DFT results

A Sb(Te) center (next to 1 Ag and 2 In) in tetragonal In5AgTe8 [P-42m] (on 1 of 16 sublattice sites) was studied in r²SCAN, where its calculated gap between filled and empty levels equals 0.000 eV and its calculated widest gap near the Fermi level equals 0.252 eV. Experimentally, undoped In5AgTe8 (P-42m) has a band gap of 1.11 eV (optical).
tetragonal In4ZrSc5 [P4/mmm] was studied in r²SCAN, where its electrons per atom (filled shells, Sc 3d) equals 1.8, its band centre from the Fermi level (filled shells, Sc 3d) equals -1.32 eV, its electrons per atom (filled shells, Zr 4d) equals 3.2, its band centre from the Fermi level (filled shells, Zr 4d) equals -1.13 eV, its electrons per atom (filled shells, In 5s) equals 1.2 and its band centre from the Fermi level (filled shells, In 5s) equals -5.87 eV.
Within r2SCAN+rVV10, hexagonal CuCa6Sb2 [P-62m] is found to have a calculated band gap of 0.0 eV.
orthorhombic Zn3CuAgLa [Amm2] was studied in SG4, where its volume equals 18 Å³/atom.
Within HSE, trigonal VPbKBr6 [P-31c] is found to have a calculated least direct gap of 2.25 eV and a calculated band gap with spin-orbit coupling of 2.16 eV.
Within r²SCAN, Zr3Ni4Si2 [P-62m] is found to have a states at the Fermi level per eV per atom of its element (Zr 4d) of 0.87, a states at the Fermi level per eV per atom of its element (Ni 3d) of 0.95 and a states at the Fermi level per eV per atom of its element (Si 3p) of 0.41.
tetragonal In2Ni9Ti [P4/mmm] was studied in r²SCAN, where its colour CIELAB (L*) equals 84, its colour CIELAB (a*) equals 2, its colour CIELAB (b*) equals 3 and its colour CIELAB (C*) equals 4.
Within r²SCAN, cubic ZnNi2Co [Fm-3m] (remark: the magnetic order is undecided) is found to have a net magnetic moment of 0.6 μB/atom.